DFT results

We ran PET-OMAD-S (machine-learned potential) on Ge (3 GPa) and found that its linear CTE α_avg (300 K) is 4.418 ppm/K, its Grüneisen coefficient at a temperature of 300 K is 0.587, its constant-pressure heat capacity (Cp) at room temperature is 23.05 J/(mol K) and its entropy S at T = 298.15 K is 32.26 J/(mol K). Experimentally, Ge (Fd-3m) at ambient pressure has a Grüneisen parameter of 0.76 (high-temperature value, thermal expansion). Experimentally, Ge (cubic, Fd-3m) at ambient pressure has a linear thermal expansion coefficient of 5.9 10⁻⁶/K (298 K) and a standard entropy of 31.09 J/(mol K) (298.15 K). Experimentally, Ge (diamond cubic, Fd-3m) at ambient pressure has a heat capacity of 22.2 J/(mol K) (293 K).
When beta-PbF₂ is calculated with GGA-PBEsol, the linear CTE α_avg (300 K) is 25.44 ppm/K, the Grüneisen coefficient at a temperature of 300 K is 2.574, the constant-pressure heat capacity (Cp) at room temperature is 75.00 J/(mol K) and the entropy S at T = 298.15 K is 110.52 J/(mol K). Experiment gives it a linear thermal expansion coefficient of 25.4 10⁻⁶/K (295 K, X-ray diffraction), a Grüneisen parameter of 2.08 (fluorite, thermal expansion data), a heat capacity of 74.28 J/(mol K) (fluorite, 300 K) and a standard entropy of 114.43 J/(mol K) (beta).
When CsRbAu2I6 [I-4m2] (element: Rb) is calculated with PBEsol, harmonic, the top-to-bottom frequency ratio of the lowest-lying gap in the PBEsol phonon spectrum (1 when there is no gap) is 1.09, the harmonic ZPVE at the GGA-PBEsol level is 11.6 meV per atom, the harmonic lattice entropy at 298 K from PBEsol phonons is 618 J/(mol K), the average Rb vibrational frequency (PBEsol) is 25 cm-1, the mean force constant of Rb (PBEsol) is 3 N/m and the PBEsol rms displacement of Rb along one axis at 0 K is 0.0908 Å.
When rock-salt CsF [Fm3̄m] (3 GPa) is calculated with GGA-PBEsol, the constant-pressure heat capacity (Cp) at room temperature is 49.18 J/(mol K) and the entropy S at T = 298.15 K is 85.60 J/(mol K). In experiments on CsF (B1, Fm-3m) at ambient pressure, the heat capacity is 50.66 J/(mol K) (298 K). In experiments on CsF (Fm-3m) at ambient pressure, the standard entropy is 92.8 J/(mol K) (298 K).